First-principles data

- tetragonal Ag4Au4Pt(001) slab (space group I4/mmm, #139), slab thickness = 4.1 Å: DFT-PBEsol (remark: doubtful: the k-mesh, or the interpolation on it, may be too coarse) density of states within about 0.2 eV of the Fermi level 0.249 states/eV per atom
- orthorhombic SbSeI (space group Pnma, #62): DFT (r2SCAN) energy of formation -0.4 eV per atom [experimental value: formation enthalpy = -22.3 kcal/mol (vapour pressure measurement)]
- BaPd2Pt (space group R-3m): DFT (r2SCAN) states at the Fermi level per eV per atom of its element (Ba 5d) 0.14, states at the Fermi level per eV per atom of its element (Pd 4d) 0.69, states at the Fermi level per eV per atom of its element (Pt 5d) 0.97
- orthorhombic Na8As2Te (space group Immm, #71): r²SCAN+rVV10 hole mass (along a) 0.32 m_e, hole mass (along b) 2.2 m_e, hole mass (along c) 9.7 m_e
- orthorhombic Au5PtMg6 (space group Immm, #71): DFT (r2SCAN) states at the Fermi level per eV per atom of its element (Pt 5d) 0.21, states at the Fermi level per eV per atom of its element (Au 5d) 0.049
- CoSi(110)/AgGaS2(101) interface: r²SCAN+rVV10 (remark: this method failed a lab check: work of separation) work of separation 1.32 J/m²
- AgCuCdSiTe4 (space group I-4), Al on Si's site: r²SCAN+rVV10 with HSE06 band edges transition level above valence band (0/-1) 0.04 eV, transition level below conduction band (0/-1) 1.13 eV
- orthorhombic InBa3Ge (space group Fmmm, #69): DFT (r2SCAN) net moment 0.1 μB per atom
- cubic Rb2TeI6 (space group Fm-3m, #225), lattice parameters and atomic positions from r2SCAN+rVV10: CAM-B3LYP calculated least direct gap 4.26 eV
- antifluorite Li2S (space group Fm-3m, #225): DFT-PBEsol energy of formation -1.4 eV per atom [experimental value: formation enthalpy = -441.4 kJ/mol (298 K)]
- orthorhombic Ta2CaN4 (space group Cmcm, #63): GW (G0W0 from r²SCAN) calculated least direct gap 1.58 eV, quasiparticle weight at valence top 0.76, quasiparticle weight at conduction bottom 0.78, calculated band gap with spin-orbit coupling 1.13 eV, calculated least direct gap with spin-orbit coupling 1.58 eV
- monoclinic Y3H3I2ClBr3 (space group Cm, #8): rVV10 (remark: without LO-TO splitting) top optical phonon 1107 cm⁻¹
- PtAl(100)/K2Te(111) interface: r²SCAN+rVV10 shortest distance across 2.87 Å, interface dipole 2.83 eV
- monoclinic In4K14O13 (space group P2_1/c, #14): DFT (r2SCAN) electron mass (along b) 0.42 m_e, electron mass (at 5° from the normal to the bc plane) 0.44 m_e, electron mass (at 5° from c) 0.45 m_e
- murchisite (Cr5S6): DFT (r2SCAN) electrons per atom (filled shells, Cr 3d) 4.8, band centre from the Fermi level (filled shells, Cr 3d) -2.86 eV, electrons per atom (filled shells, S 3p) 4.7, band centre from the Fermi level (filled shells, S 3p) -4.57 eV
- monoclinic Fe2Ba2P2N (space group C2/m, #12): DFT (r2SCAN) mean Bader basin volume (Ba) 25.5 Å³, mean Bader basin volume (Fe) 12.4 Å³, mean Bader basin volume (P) 27.1 Å³, mean Bader basin volume (N) 14.6 Å³
- KHSe3 (space group P-1): r²SCAN+rVV10 exfoliation energy 15.8 meV/Å², exfoliation energy 64 meV/atom, exfoliation energy without relaxing the layer 19.0 meV/Å², layer ionisation energy 5.02 eV
- tetragonal CoCs5O2Te (space group P4/mmm, #123): r²SCAN+rVV10 sizes of spin moments (with spin-orbit coupling, Co) 1.70 μB, sizes of spin moments (with spin-orbit coupling, O) 0.16 μB
- rhombohedral RhGaF6 (space group R-3, #148): DFT (r2SCAN) energy above hull 25 meV/atom, cohesive energy 4.03 eV/atom, density 5.13 g/cm³
- orthorhombic Be4Si2O9H2 (space group Cmc2_1, #36), CB electrons: r²SCAN + SOC Seebeck coefficient at 900 K (doping 1e+18 per cm³) -554 μV/K, Seebeck coefficient at 900 K (doping 1e+19 per cm³) -357 μV/K, Seebeck coefficient at 900 K (doping 1e+20 per cm³) -172 μV/K
- TiNbGe2As2 (space group P4mm): DFT (r2SCAN) shear modulus 86.3 GPa, Young's modulus 214 GPa, Poisson ratio 0.24, density 7.19 g/cm³, hydrostatic bulk modulus 135 GPa, universal anisotropy index 0.47
- ScMg3Ag (space group C2/m): DFT (r2SCAN) interband ε2 (3 eV) 11, interband ε2 (5 eV) 3.3
- Ba3RhC3N3 (space group P63/m), at 2 GPa: DFT-PBEsol volume 20 Å³ per atom
- CdTe–MgTe heterointerface, coherently strained to (001)-oriented CdTe: HSE06 + SOC electron barrier from the first layer into the second 1.007 eV, hole barrier from the first layer into the second 0.661 eV, calculated first layer's gap 1.266 eV, calculated second layer's gap 2.935 eV